Computed values

MgV2O6 in Amm2
functional: DFT-r2SCAN
mean net atomic charge of Mg from Bader analysis: 1.78 e
mean net atomic charge of V from Bader analysis: 2.30 e
mean net atomic charge of O from Bader analysis: -1.06 e

BaTi2O5 in C2, electrons
functional: r2SCAN with spin–orbit coupling
300 K Seebeck coefficient when doped to 1e+18 carriers per cubic centimeter: -531 μV K⁻¹
300 K Seebeck coefficient when doped to 1e+19 carriers per cubic centimeter: -334 μV K⁻¹
300 K Seebeck coefficient when doped to 1e+20 carriers per cubic centimeter: -154 μV K⁻¹
300 K Seebeck coefficient when doped to 1e+21 carriers per cubic centimeter: -40 μV K⁻¹

F-43m Li2AgSb(110) on P3221 SiO2(01-11)
functional: r2SCAN+rVV10
work of separation: 1.36 J m-2
minimum interfacial distance: 1.78 angstrom
dipole potential step across the interface: -0.0402 eV

vanadium tungsten silicide (VW4Si3) in I4/mcm, (100) face
functional: DFT-r2SCAN
specific surface energy: 2.51 J m-2

gold silver bromide (AuAgBr6) in P312
functional: DFT (LDA)
lowest zone-center optical phonon frequency (negative if imaginary): 51.60 cm^-1

CaMgAgZn2 intermetallic in Imm2
functional: DFT-r2SCAN
mean net atomic charge of Ca from Bader analysis: 1.40 e
mean net atomic charge of Mg from Bader analysis: 1.44 e
mean net atomic charge of Ag from Bader analysis: -1.32 e
mean net atomic charge of Zn from Bader analysis: -0.76 e

layered perovskite Sr2RuO4
functional: DFT-PBEsol
elastic stiffness c33: 257 GPa
elastic stiffness c44: 64.3 GPa
elastic stiffness c66: 59.5 GPa
experiment: C33 = 257.2 GPa (tetragonal layered perovskite, single crystal, 4 K, resonant ultrasound spectroscopy), C44 = 69.5 GPa (tetragonal layered perovskite, single crystal, 4 K, resonant ultrasound spectroscopy), C66 = 61.2 GPa (300 K, resonant ultrasound spectroscopy)

silver magnesium fluoride (Ag2MgF5) in Pbcn
functional: DFT-r2SCAN
avg. Bader vol. (Ag): 18.2 Å3
avg. Bader vol. (Mg): 4.5 Å3
avg. Bader vol. (F): 14.6 Å3

CrVMoO6 in P42nm
functional: r2SCAN+U
TC: 213 K
magnetic transition temperature from mean-field theory (MFT): 277 K
Weiss constant θ: 204 K
bandwidth of spin-wave excitations: 166 meV
magnon stiffness constant D: 176 meV Å²
exchange stiffness A: 3.8 pJ/m

(110)-oriented ordered In0.125Ga0.875As surface in F-43m
functional: HSE06, as a correction to r2SCAN+rVV10
surface ionization energy (HSE06): 5.25 eV
surface electron affinity χ calculated with HSE06: 4.12 eV

rock-salt ScBi in Fm-3m
functional: r2SCAN with spin–orbit coupling
remark: The undoped crystal's own electrons and holes change the coefficient by 10 μV/K or more up to 10²¹ per cm³ at 300 K, up to 10²¹ at 600 K and up to 10²¹ at 900 K, and the second set's often at heavier doping and lower temperature too. Those values, of which some even have their sign reversed, hang on the overlap, and on giving electrons and holes the same relaxation time. r2SCAN can close a real gap. HSE06 gives these bands no gap
Seebeck coefficient S of the undoped material at 300 K: -6 μV K⁻¹
Seebeck coefficient S of the undoped material at 600 K: -11 μV K⁻¹
Seebeck coefficient S of the undoped material at 900 K: -16 μV K⁻¹

Co2Al3 in I4/mmm, at 1.5 GPa
functional: PBEsol+SOC
net spin moment: 0.21 μB per atom

AgTaO(SeO3)2 in Cmcm, (100) surface, ending in Se over O, from the bulk band edges
functional: r2SCAN+rVV10
surface ionization potential: 5.07 eV

YBi(BO3)2 in R-3, conduction electrons
functional: r2SCAN with spin–orbit coupling
peak relaxation-time-normalized power factor at 300 K: 13 ×10¹⁰ W/(m K² s)
peak relaxation-time-normalized power factor at 600 K: 20 ×10¹⁰ W/(m K² s)
peak relaxation-time-normalized power factor at 900 K: 18 ×10¹⁰ W/(m K² s)

CaNiGeSi in Cmcm
functional: DFT-r2SCAN
unscreened Drude plasma energy: 4.97 eV
smallest principal value of unscreened ħω_p: 4.05 eV
lowest plasmon frequency: 15.96 eV
total solar absorptance of an opaque surface: 45 %
luminous transmittance of a 10 nm thick film: 40 %
width of the energy range where the principal components of Re ε differ in sign: 0.00 eV

Y3Ag2Zn in P4/mmm
functional: DFT-r2SCAN
first-neighbor distance r(Y–Zn): 3.09 angstrom
first-neighbor distance r(Y–Ag): 3.13 angstrom